- Y8SnBi3Te4 in R-3m: r2SCAN+rVV10 nearest neighbours (Y–Sn) 3.03 Å, nearest neighbours (Y–Bi) 3.09 Å, nearest neighbours (Y–Te) 3.12 Å
- LaCuFeO4(O2) in P1: r2SCAN+U distance to the next valence band of its spin 0.02 eV
- GaAs in P2/m: PBEsol volume 18.2 Å³ per atom; vs measured: GaAs (F-43m): volume 22.59 Å³/atom (diffraction)
- C12H32CuLi2O18 in P1: HSE06 theoretical least direct gap 4.45 eV
- HgBiOTe in C2: MACE-MPA-0 (machine-learned potential) (remark: without LO-TO splitting) highest zone-center phonon 395 cm⁻¹
- Sc2SiAs in Cmcm: r²SCAN volume 19.4 Å³ per atom
- Ba3Ga2Ge4 in C2/m: r²SCAN density 5.74 g/cm³, cohesive energy 3.64 eV/atom, states at Fermi level 0.065 per eV per atom
- ZnNiFeF6 in P42nm: r2SCAN+U vibrational free energy (50 K) 50 meV/atom, vibrational free energy (100 K) 48 meV/atom, vibrational free energy (200 K) 37 meV/atom, vibrational free energy (298 K) 17 meV/atom, vibrational free energy (600 K) -85 meV/atom, vibrational free energy (1000 K) -277 meV/atom